r2SCAN meta-GGA gives MgScZrTi₂N₅ in #160 a volume of 11 Å³ per atom.
r2SCAN+U gives SrTh₄V₆O₂₄ in #5 a volume of 13 Å³ per atom.
r2SCAN+D3(BJ) predicts that LaFCl₂ in #194 has a volume of 24 Å³ per atom.
GAM gives AgCuAlGaTe₄ in #82 a volume of 32 Å³ per atom.
PET-OMAD-S (machine-learned potential) predicts that BaMg₂SbBi in #156 has a volume of 32 Å³ per atom.
TM gives MgAg₂GeS₄ in #121 a volume of 22 Å³ per atom.
r2SCAN meta-GGA gives Ga₆NP₄As in #156 (at 2.5 GPa) a volume of 19 Å³ per atom.
r2SCAN meta-GGA predicts that NbRu in R-3m (no spin) has a volume of 16 Å³ per atom. Experimentally, NbRu (P4/mmm) has a volume of 15.88 Å³/atom (diffraction).
HSE06 hybrid DFT gives B19′ TiPd a volume of 15 Å³ per atom. Experiment gives TiPd (Pm-3m) a volume of 16.08 Å³/atom (diffraction).
GAM gives Ga₂SbTe₄ in #87 a volume of 38 Å³ per atom.
DFT (PBEsol) gives Ba₂InBi₅ in #107 (-1.2% uniaxial strain along [110]) a volume of 32 Å³ per atom.
r2SCAN+rVV10 gives C₁₀H₁₅N₃O₄ in #7 a volume of 9 Å³ per atom.